r²SCAN with HSE06 band edges gives P on Al's site in InAlP2 [I-42d] a zero phonon line (hole capture at charge +1) of 1.23 eV, a relaxation energy (hole capture at charge +1) of 0.27 eV, a mean phonon energy (hole capture at charge +1) of 36 meV, a lower bound on the Huang Rhys factor (hole capture at charge +1) of 7.7, a classical barrier to nonradiative capture (hole capture at charge +1) of 0.85 eV and an emission peak if radiative (hole capture at charge +1) of 0.96 eV.
r2SCAN gives CuMn₂Se₄ [Fd3̄m] a magnetisation of 0.57 T and a spin polarisation at Fermi level of 97 %.
LDA predicts that IrCuAl [Imma] has a formation energy of -0.30 eV/atom.
LDA gives gray As [R-3m] (+1.5% uniaxial strain along [11-20]) an energy relative to the unstrained cell of 1.675 meV/atom and a uniaxial stress, positive in tension of 1.755 GPa.
r2SCAN gives Y₄GaC₂S [P6̄m2] an interband ε2 (3 eV) of 5.1 and an interband ε2 (5 eV) of 7.6.
r²SCAN+rVV10 predicts that CuNiMnTe₃ [P2₁/m] has a nearest neighbours (Ni–Te) of 2.51 Å, a nearest neighbours (Cu–Cu) of 2.58 Å, a nearest neighbours (Cu–Te) of 2.59 Å and a nearest neighbours (Mn–Te) of 2.68 Å.
HSE06 gives Sm2B4O9 [P-1] (remark: 4f levels left out) a calculated least direct gap of 7.28 eV.
r2SCAN gives CoRh₂Ir [I4/mmm] an interband ε2 (3 eV) of 17 and an interband ε2 (5 eV) of 5.3.
HSE06 predicts that SnGe₂ [I4₁/amd] (remark: doubtful: it includes the strain energy of another functional's geometry) has a formation energy of 0.06 eV/atom.
r2SCAN gives BaSrFe₄O₈ [Cmc2₁] a Neel temperature of 910 K, a mean field temperature of 1560 K and a Curie Weiss temperature of -1490 K.
r2SCAN gives the (001) SnO₂ surface [Pbcn] (top layer O, then Sn, O, O, Sn, O, O and Sn, from the bulk band edges) a surface ionization energy of 8.17 eV. Measurements on SnO2 (rutile, P42/mnm) find a surface ionisation energy of 8.5 eV.
r2SCAN gives Sc₅Pt₆In [Immm] a colour CIELAB (L*) of 76, a colour CIELAB (a*) of 4, a colour CIELAB (b*) of 26 and a colour CIELAB (C*) of 26.
PBEsol predicts that Bi substituting for Si (site 5 of 6) in Ti3VSi8 [C2] (1 in 24) has a density of states within about 0.4 eV of the Fermi level of 0.460 states/eV per atom.
r²SCAN with HSE06 band edges predicts that N on O's site in LaB3O6 [C2/c] (site 8f at 0.11 0.11 0.72, in the growth that favours it most) has a formation energy with Fermi level in mid gap of 1.41 eV.
r²SCAN+U predicts that NiTaO₄ [I4₁md] has a shear modulus of 91 GPa and a Young's modulus of 235 GPa.
PBEsol gives Sr₂MgBi₂ [Cmc2₁] a bulk modulus of 29 GPa.
r2SCAN predicts that NiCuZn₄ [C2/m] has a formation energy of -0.13 eV/atom.
r2SCAN predicts that In₃TaO₇ [P1̄] has an elastic constant (C45) of 26.2 GPa, an elastic constant (C46) of -8.9 GPa and an elastic constant (C56) of 15.0 GPa.
revPBE gives LiTi₂O₄ spinel (remark: the same as without the splitting, since it is a metal in revPBE) a highest phonon at Γ with LO-TO splitting of 608 cm⁻¹.
LDA predicts that MgB₂C₂ [Pnnm] has a formation energy of -0.05 eV/atom.
PBEsol gives V₃NbC₂N₂ [Pmm2] a magnetic moment of 0.02 μB/atom.
r2SCAN gives Zr₆C₅ [C2/c] a colour CIELAB (L*) of 72, a colour CIELAB (a*) of -1, a colour CIELAB (b*) of 0.00 and a colour CIELAB (C*) of 1.
r2SCAN gives the Sr-H pair (Sr(Hf)–Hᵢ) in HfZrO₄ [Pc] (an ordered alloy) (remark: the host may rearrange around Sr_Hf–H_i(+2); the host may rearrange around Sr_Hf–H_i(+1)) a transition level above valence band (+2/+1) of 0.02 eV.
r2SCAN gives VIrAl₂ [P4/mmm] a magnetic moment of 0.00 μB/atom.
PET-OMat-S (machine-learned potential) predicts that MnFe₂Ni₃ [P2/m] has a volume of 11.4 Å³/atom.
r2SCAN predicts that Zr₂CoIr [Amm2] has a largest spin moment within a sphere of 1.08 μB.
r2SCAN gives the (101) Ca₈Mn₁₅CoP₁₆ surface [P1] a surface energy of 1.24 J/m2.
PBEsol predicts that Pd₃Al [R3̄m] has a density of states within about 0.4 eV of the Fermi level of 0.733 states/eV per atom and a highest zone-centre vibration of the computed cell of 251.5 cm⁻¹.
r2SCAN gives L12-ordered AgAu₃ a bulk modulus of 140 GPa.
r2SCAN gives CuAuF₄ [P1̄] (at 300 K) a lattice thermal conductivity within one 100 nm grain (a) of 0.81 W/(m K), a lattice thermal conductivity within one 100 nm grain (b) of 1.2 W/(m K) and a lattice thermal conductivity within one 100 nm grain (c) of 1.8 W/(m K).
TM gives Al₅Sb₄As [R3̄m] a density of states within about 0.2 eV of the Fermi level of 0.422 states/eV per atom.
r2SCAN gives Fe3Ni2Pt2 [C2/m] a site moments (Ni) of 0.77 μB and a site moments (Pt) of 0.41 μB.